Simulation summary

compound & space group & system & functional & remark & result & experiment \\
\hline
NaMn2InCl6 & #15 & - & r2SCAN+U+rVV10 & - & largest magnetic moment from the spin density integrated over an atomic sphere 4.39 μ_B; energy difference E_non-AM − EAM between the most stable non-altermagnetic and altermagnetic orders -2.8 meV per magnetic atom & - \\
Mg2GeO4 & Fd-3m & Li on Mg's site & r2SCAN with HSE06 band edges & further charges may be stable & ZPL energy for electron capture by the 0 charge state 3.58 eV; relaxation energy for electron capture in charge state 0 1.23 eV; mean energy of the phonons coupled to electron capture by a center of charge 0 64 meV; lower bound on the Huang–Rhys factor S for electron capture in charge state 0 19.1; classical electron capture barrier for charge state 0 1.13 eV; photoluminescence peak energy for radiative recombination of a conduction-band electron with the defect in charge state 0 2.36 eV & - \\
chromium(110) deposited on bismite-structured bismuth oxide (010) & - & - & r2SCAN+rVV10 with HSE06 band edges & the interface didn't stay intact & n-SBH 1.04 eV & - \\
TaNbP4 & #1 & - & DFT (PBEsol) & - & VRH shear modulus G 115.0 GPa; VRH-averaged elastic modulus E 282.0 GPa; Poisson's ratio from the Hill-averaged bulk and shear moduli 0.226; polycrystalline P-wave velocity 6.782 km/s; polycrystalline transverse sound velocity 4.036 km/s; θD from elastic constants 532.6 K & - \\
Sc2MgAg & P4/mmm & - & r2SCAN meta-GGA & - & CIELAB lightness 77; CIE 1976 a* coordinate 0.00; CIELAB yellow-blue coordinate b* 5; CIELAB chroma C* 5 & - \\
Sr2CoZnO2S2 & #156 & - & DFT (PBEsol) & - & average volume per atom 18.2 A^3/atom & - \\
PtAu2 & #164 & - & r2SCAN+rVV10 & - & density 19.87 g/cc; energy relative to competing phases 11 meV/atom; atomisation energy per atom 4.57 eV per atom; density of states at the Fermi energy 0.40 per eV per atom & - \\
PdV2Se4S2 & C2/m & - & r2SCAN+rVV10 & - & bulk modulus 45 GPa & - \\
MnFe6Co5 & #65 & - & PBEsol+DMFT at 600 K with a fixed double counting, paramagnetic & - & gap in the paramagnetic DMFT spectral function 0.0 eV; largest equal-time local moment ⟨m_z²⟩^(1/2) from dynamical mean-field theory (DMFT) 3.10 μ_B; largest PM-state long-lived site magnetic moment along one axis calculated with DMFT 2.60 μ_B & - \\
As2SO6 & #18 & germanium replacing arsenic & r2SCAN+rVV10 with HSE06 band edges & - & (1+/0) CTL above the VBM 1.79 eV; (1+/0) CTL below the CBM 4.00 eV; (0/1-) CTL above the VBM 1.80 eV; (0/1-) CTL below the CBM 3.99 eV & - \\
monoclinic zirconium(IV) oxide & - & complex formed by fluorine replacing oxygen and an oxygen vacancy & PBE0 & - & (3+/2+) CTL above the VBM 3.94 eV; (2+/1+) CTL above the VBM 4.19 eV; (1+/0) CTL above the VBM 5.09 eV; (0/1-) CTL above the VBM 5.46 eV & - \\
Bi5O7F & #12 & - & r2SCAN meta-GGA & - & r2SCAN band gap without spin-orbit coupling 2.60 eV & - \\
Ba2Au3Al4Sn & #115 & - & r2SCAN meta-GGA & - & Vzz(Ba) 4.26 ×10²¹ V/m²; Ba quadrupolar asymmetry parameter ηQ 0.98; magnitude of e²qQ/h at the Ba site 24.3 MHz; highest zero-field quadrupole resonance frequency of the Ba nuclei 14.0 MHz; Vzz(Sn) -20.0 ×10²¹ V/m²; Sn quadrupolar asymmetry parameter ηQ 0.00 & - \\
BaTe3O8 & #84 & - & r2SCAN+rVV10 & - & maximum M2 (longitudinal acoustic mode) 9.60 10⁻¹⁵ s³/kg; max. Brillouin FOM (n⁷p²/ρv) 94.9 10⁻⁹ m² s/kg; pressure coefficient of the mean refractive index 2.12 10⁻³ per GPa; max. stress optical coefficient (SOC) 10.08 per TPa & - \\
Cs2Pb(CO3)2 & #166 & - & r2SCAN meta-GGA & - & splitting of the top two valence bands 0.05 eV & - \\
BaZn2 & #15 & Ba 3d5/2 core electrons & HSE06 hybrid DFT & - & binding energy below the Fermi energy 775.71 eV & - \\
SrGeTeO6 & #149 & - & r2SCAN meta-GGA & - & magnitude of e²qQ/h at the Ge site 5.52 MHz; highest zero-field quadrupole resonance frequency of the Ge nuclei 0.919 MHz; Vzz(Te) 2.92 ×10²¹ V/m²; Te quadrupolar asymmetry parameter ηQ 0.00; Vzz(O) 10.1 ×10²¹ V/m²; O quadrupolar asymmetry parameter ηQ 0.85 & - \\
AlCr5S8 & #216 & - & r2SCAN meta-GGA & - & largest phonon frequency in the Brillouin zone 419 cm⁻¹; frequency of the uppermost LO branch as q → 0 411 cm⁻¹; mean phonon frequency 254 cm⁻¹; Debye temperature θD from the average phonon frequency 487 K; largest gap in the phonon spectrum 16 cm⁻¹; ZPVE 47.3 meV/atom & - \\
SnGe3O8 & Immm & - & r2SCAN meta-GGA & - & bulk modulus 234 GPa & - \\
amorphous germanium-arsenic-antimony-selenium (12 at.% Ge, 6 at.% As, 13 at.% Sb and 69 at.% Se) & - & - & a learned potential & - & density 4.453 g/cc; atomic number density 32.101 atoms/nm³ & - \\
Pd5InSe2 & #139 & - & r2SCAN+rVV10 & - & distance between the nearest palladium and selenium atoms 2.48 Å; distance between the nearest palladium and indium atoms 2.82 Å & - \\
Sr6AlIr2O12 & #12 & - & r2SCAN meta-GGA & without LO-TO splitting & highest Γ-point phonon frequency 799 cm⁻¹ & - \\
K2SrNb2O7 & #139 & - & r2SCAN+rVV10, for its lowest face & - & surface formation energy per unit area 0.34 J/m^2; surface ionisation potential (IP) of the facet 4.21 eV & - \\
MgAl2Se4 & #121 & - & DFT (PBEsol) & - & unit-cell parameter a 5.432 Å; c 11.73 Å & - \\
NaCa14B5N15 & #83 & - & r2SCAN meta-GGA & - & average volume per atom 14.6 A^3/atom & - \\
AgIn4AlSe8 & #111 & - & r2SCAN meta-GGA & - & n (E ⊥ c) 2.632; nc 2.620 & - \\
C5H2F2N2O3 & #14 & - & r2SCAN+rVV10 & - & CBM effective mass 3.60 m_e & - \\
GaCrSe3 & #62 & at a temperature of 300 K & r2SCAN meta-GGA & - & lattice thermal conductivity along the a axis within a single 100 nm grain 1.9 W/(m K); intragrain lattice thermal conductivity along b for a grain size of 100 nm 10 W/(m K); lattice thermal conductivity κL of an individual 100 nm crystallite along the c axis 2.2 W/(m K) & - \\
VSe2H & - & atomically thin sheet & TASK & - & valence band maximum below the vacuum level 5.99 eV & - \\
double perovskite lanthanum magnesium titanate & - & - & RPBE & - & average volume per atom 12.9 A^3/atom & volume = 12.10 Å³/atom (diffraction) \\
Ba3NiTa2O9 (barium nickel tantalate) & #164 & - & revPBE & - & theoretical electronic band gap 1.68 eV & - \\
FeRuO4 & #14 & - & r2SCAN+U & - & largest magnetic moment from the spin density integrated over an atomic sphere 3.92 μ_B; splitting between spin-up and spin-down bands averaged over the top 1 eV of filled states 0.075 eV; avg. spin splitting (CBM to CBM + 1 eV) 0.082 eV; energy difference E_non-AM − EAM between the most stable non-altermagnetic and altermagnetic orders 6.6 meV per magnetic atom & - \\